DFT results

| Compound | Symmetry | Method | Result | experiment |
|---|---|---|---|---|
| Ca2Mg5Si8O22F2 | C2/m | GW (G0W0@r²SCAN) | computed minimum direct band gap 8.76 eV; quasiparticle renormalization factor Z at the VBM 0.81; quasiparticle weight at the conduction band minimum 0.87 | - |
| wurtzite ZnSe | - | hybrid DFT (HSE06) | computed minimum direct band gap 2.46 eV | band gap 2.8 eV (wurtzite, 0 K, direct) |
| Ca2 Cu2 Te3 | C2/m, #12 | DFT (r2SCAN) | computed minimum direct band gap 0.16 eV | - |
| Na2HgSiS4 | I-4 | hybrid DFT (HSE06) | computed minimum direct band gap 3.52 eV | - |
| Cd1 Mg3 S4 | P-43m, #215 | hybrid DFT (HSE06) | computed minimum direct band gap 3.77 eV | - |
| Fe1 O6 Sb2 | P42/mnm, #136 | hybrid DFT (HSE06) | computed minimum direct band gap 0.46 eV; D_calc 6.41 g/cm3; formation energy ΔEcp relative to the most competing phases -7 meV per atom | - |
| I3 Li6 N1 | Fm-3m, #225 | hybrid DFT (HSE06) | computed minimum direct band gap 3.68 eV; computed band gap with SOC 3.52 eV | - |
| Na3Li2UO6 | C2/m | hybrid DFT (HSE06) | computed minimum direct band gap 0.47 eV | - |
| C8H16Mn3N6O16 | P-1, #2 | r²SCAN+U+rVV10 | computed minimum direct band gap 2.58 eV | - |
| calcite-type FeBO3 | - | optB86b-vdW | computed minimum direct band gap 0.77 eV | - |
| Ag1 Cl8 Fe2 | C2/m, #12 | hybrid DFT (HSE06) | computed minimum direct band gap 1.24 eV | - |
| Be1 Te4 Zn3 | P-43m, #215 | hybrid DFT (HSE06) | computed minimum direct band gap 2.81 eV; computed band gap with SOC 2.47 eV; computed minimum vertical band gap in the presence of SOC 2.50 eV | - |
| scheelite-type BaWO4 | - | r²SCANh | computed minimum direct band gap 6.22 eV; D_calc 6.36 g/cm3; formation energy ΔEcp relative to the most competing phases -92 meV per atom | density 6.4 g/cm³ (tetragonal) |
| BiNbO4 | Cc | hybrid DFT (HSE06) | computed minimum direct band gap 4.58 eV; computed band gap with SOC 4.12 eV | BiNbO4 (phase not stated): band gap 2.6 eV; BiNbO4 (P-1): optical gap 3.36 eV (at an unstated temperature, by diffuse reflectance, on a polycrystal) |
| fluorite CdF2 | Fm-3m | DFT (r2SCAN) | computed minimum direct band gap 4.31 eV | smallest direct gap 8.4 eV |
| Cd1 Ge1 Li2 S4 | Pmn21, #31 | vdW-DF-cx | computed minimum direct band gap 2.31 eV | band gap 3.1 eV (powder, diffuse reflectance) |